VMoGaC (space group P6_3mc)
functional: r2SCAN
volume-normalized absorption cross section of a small nanosphere in water (400–700 nm): 10 μm²/μm³
volume-normalized absorption cross section of a small nanosphere in water (700–1350 nm): 6.0 μm²/μm³

YAu4Zn (space group C2/m)
functional: r2SCAN
ω_p: 4.58 eV
r.m.s. Fermi speed: 6.69 ×10⁵ m/s
ρ_0 × λ: 16.9 ×10⁻¹⁶ Ω m²
minimum plasma frequency: 3.97 eV
plasma frequency along the direction where it is highest: 5.26 eV
resistivity × MFP along the best axis: 13.5 ×10⁻¹⁶ Ω m²

okayamalite (Ca2SiB2O7), F dopant on an O site (F_{O}), Wyckoff 4e, x = 0.36, y = 0.86, z = 0.75
functional: r2SCAN with HSE06 band edges
(+/-) defect level above the top of the valence band: 6.07 eV
(+/-) defect level below the bottom of the conduction band: 1.65 eV

Tl2MnUTe4 (space group P2/m)
functional: r2SCAN+rVV10
ω_p: 1.35 eV
r.m.s. Fermi speed: 3.16 ×10⁵ m/s
ρ_0 × λ: 96.7 ×10⁻¹⁶ Ω m²
minimum plasma frequency: 0.29 eV
plasma frequency along the direction where it is highest: 1.95 eV
resistivity × MFP along the best axis: 59.0 ×10⁻¹⁶ Ω m²

Y2P4O13 (space group C222_1), hole carriers
functional: r2SCAN + SOC
Seebeck coefficient at 600 K and a carrier concentration of 1e+18 cm⁻³: 754 μV K⁻¹
Seebeck coefficient at 600 K and a carrier concentration of 1e+19 cm⁻³: 555 μV K⁻¹
Seebeck coefficient at 600 K and a carrier concentration of 1e+20 cm⁻³: 357 μV K⁻¹
Seebeck coefficient at 600 K and a carrier concentration of 1e+21 cm⁻³: 156 μV K⁻¹

YAgSe2 (space group P2_12_12_1), antisite Y on the Ag sublattice (Y_{Ag})
functional: r2SCAN with HSE06 band edges
number of unpaired electrons per defect of charge +2: 0.00
number of unpaired electrons per defect of charge +1: 1
number of unpaired electrons per defect of charge 0: 0.00

(130)-oriented LiZr2N3 surface (space group Cmcm)
functional: r2SCAN
surface formation energy: 1.3 J m⁻²

Sc2MnSn2 (space group C2/m)
functional: r2SCAN + SOC
magnetocrystalline anisotropy energy per unit volume: 0.16 MJ/m³
magnetocrystalline anisotropy energy: 0.11 meV per magnetic atom

Zr5Al3C (space group P63/mcm)
functional: r2SCAN
volume-normalized absorption cross section of a small nanosphere in water (400–700 nm): 17 μm²/μm³
volume-normalized absorption cross section of a small nanosphere in water (700–1350 nm): 5.0 μm²/μm³

C6H2Br2N2O (space group P2_12_12_1)
functional: r2SCAN+rVV10
volume per atom: 14 Å^3/atom
observed: volume = 13.87 Å³/atom (200 K, diffraction)

La2PtPdP2 (space group P-6m2), biaxial ε_∥ = +1%, (0001) plane
functional: LDA
DOS within ~0.2 eV of E_F: 0.327 states/eV per atom
E_strain: 2.520 meV/atom
average of the two in-plane principal stresses (tension taken as positive): 2.437 GPa

MgPd2Zn (space group Fm-3m)
functional: SevenNet-0 (machine-learned potential)
volume per atom: 15 Å^3/atom

Cr (110) [Im-3m] on SiC (110) [F-43m]
functional: r2SCAN+rVV10 with HSE06 band edges
remark: this method failed a lab check: a barrier's change between two metals on one substrate
φ_Bn: 0.375 eV
φ_Bp: 1.85 eV
observed: Cr on SiC: Schottky barrier for electrons = 1.2 eV (300 K, n-type, highest reported value)

Rb3NaCo2Br8 (space group P-3m1)
functional: r2SCAN+U+rVV10 shifted to the HSE06 gap
ordinary-ray index of refraction at a wavelength of 589 nm: 1.72
refractive index at 589 nm for light polarized along c: 1.75

BaCo(PO4)2 (space group R-3), temperature: 600 K
functional: r2SCAN+U
phonon frequency at 50% of cumulative κ_lat (grain size 100 nm): 94 cm-1
phonon frequency at 90% of cumulative κ_lat (grain size 100 nm): 377 cm-1

LaGaTiO5 (space group C2/c)
functional: r2SCAN
energy separation between the two highest valence bands: 0.01 eV